Simulation summary

When Li6AgCl8 (Fm-3m) is calculated with r2SCAN, the volume per atom is 18.2 A^3/atom. We ran r²SCAN+rVV10 on NaLiGa2S4 (I-4) and found that its volume per atom is 21.3 A^3/atom. When Mo₂NbTa (Cmm2, orthorhombic) is calculated with r2SCAN, the volume per atom is 16.7 A^3/atom. When Cl₆CoMo (P1, triclinic) is calculated with r²SCAN+U+rVV10, the volume per atom is 23.6 A^3/atom. When As₂S₃Y₄ (P6̄m2, hexagonal) is calculated with r2SCAN, the volume per atom is 25.6 A^3/atom. We ran PBEsol on NiSiTi (F4̄3m, cubic) and found that its volume per atom is 14.0 A^3/atom. As measured, NiSiTi (Pnma) has a volume of 13.19 Å³/atom (diffraction). When SbTiZr (I4/mmm, tetragonal) is calculated with r²SCAN+rVV10, the volume per atom is 20.4 A^3/atom. We ran r²SCAN+rVV10 on TiTe (P63/mmc) and found that its volume per atom is 22.7 A^3/atom. Experimentally, it has a volume of 20.34 Å³/atom (diffraction). When Al₂AsP (P4̄m2, tetragonal) ((2+2) SL) is calculated with GFN1-xTB (tight binding), the volume per atom is 21.5 A^3/atom. We ran r2SCAN on LaLi₂S₄Sb (C2, monoclinic) and found that its volume per atom is 22.5 A^3/atom. When rock-salt zirconium nitride is calculated with PET-OMAD-S (machine-learned potential), the volume per atom is 11.8 A^3/atom. When ZrN (Fm-3m) is measured, the volume is 11.99 Å³/atom (diffraction). When rock-salt indium monotelluride (under 2 GPa) is calculated with r2SCAN, the volume per atom is 29.0 A^3/atom. When InTe (Fm-3m) at ambient pressure is measured, the volume is 29.22 Å³/atom (diffraction). We ran r2SCAN on BaNO₂Ru (Imma, orthorhombic) and found that its volume per atom is 12.9 A^3/atom. When CaLi₂Na₂P₂ (R3̄m, rhombohedral) is calculated with r2SCAN, the volume per atom is 19.5 A^3/atom. We ran EAM (force field) on TaW₂ (Fmmm, orthorhombic) and found that its volume per atom is 16.4 A^3/atom. When CdO₂Zn (Pmn2₁, orthorhombic) (Pm chemical order, 50% hetero-pairs) is calculated with PET-MAD-S 1.6+D3(BJ) (machine-learned potential), the volume per atom is 13.5 A^3/atom. We ran r2SCAN on Ti3Te (Pm-3n) and found that its volume per atom is 17.5 A^3/atom. We ran r2SCAN on BiCuO₂ (R3̄m, rhombohedral) and found that its volume per atom is 17.2 A^3/atom. When Ru2MnSn (Fm-3m) is calculated with r2SCAN, the volume per atom is 14.9 A^3/atom. We ran PET-OMAD-S (machine-learned potential) on theta-alumina and found that its volume per atom is 9.4 A^3/atom. Experimentally, it has a volume of 9.37 Å³/atom (diffraction). When AuLiMnTe₂ (P3m1, trigonal) is calculated with r²SCAN+rVV10, the volume per atom is 24.0 A^3/atom. When BNaO₄Si (Pna2₁, orthorhombic) (spin polarisation off) is calculated with r2SCAN, the volume per atom is 10.5 A^3/atom. Experimentally, BNaO4Si (P63) has a volume of 10.25 Å³/atom (diffraction). When Ga₂O₇Si₂ (P1̄, triclinic) is calculated with r2SCAN, the volume per atom is 11.0 A^3/atom. When 2H delafossite silver indium oxide is calculated with PBEsol, the volume per atom is 14.7 A^3/atom. In experiments on AgInO2 (R-3m), the volume is 14.63 Å³/atom (diffraction). When MgIn₂Se₄ (magnesium indium selenide) (R3̄m, rhombohedral) is calculated with HSE06, the volume per atom is 28.8 A^3/atom. When rutile-type osmium dioxide is calculated with rev-vdW-DF2, the volume per atom is 10.7 A^3/atom. Measurements on it find a volume of 10.75 Å³/atom (diffraction). We ran r²SCAN+rVV10 on Co₂Na₂Ni₅O₁₄ (C2, monoclinic) and found that its volume per atom is 10.2 A^3/atom. We ran MACE-MPA-0 (machine-learned potential) on Au₂Ti (I4/mmm, tetragonal) (-0.8% biaxial strain parallel to (001)) and found that its volume per atom is 17.1 A^3/atom. When unstrained Au2Ti (I4/mmm) is measured, the volume is 16.74 Å³/atom (diffraction). When At₆Cs₂Pd (I4/mmm, tetragonal) is calculated with r²SCAN+rVV10, the volume per atom is 43.2 A^3/atom. When MgRu2Sn (Fm-3m) is calculated with r2SCAN, the volume per atom is 15.6 A^3/atom. When NaPb₂Sn₂ (C2/m, monoclinic) is calculated with r²SCAN+rVV10, the volume per atom is 28.6 A^3/atom. When La3Sn (Pm-3m) is calculated with r²SCAN+rVV10, the volume per atom is 31.4 A^3/atom. In the lab, it shows a volume of 33.65 Å³/atom (diffraction).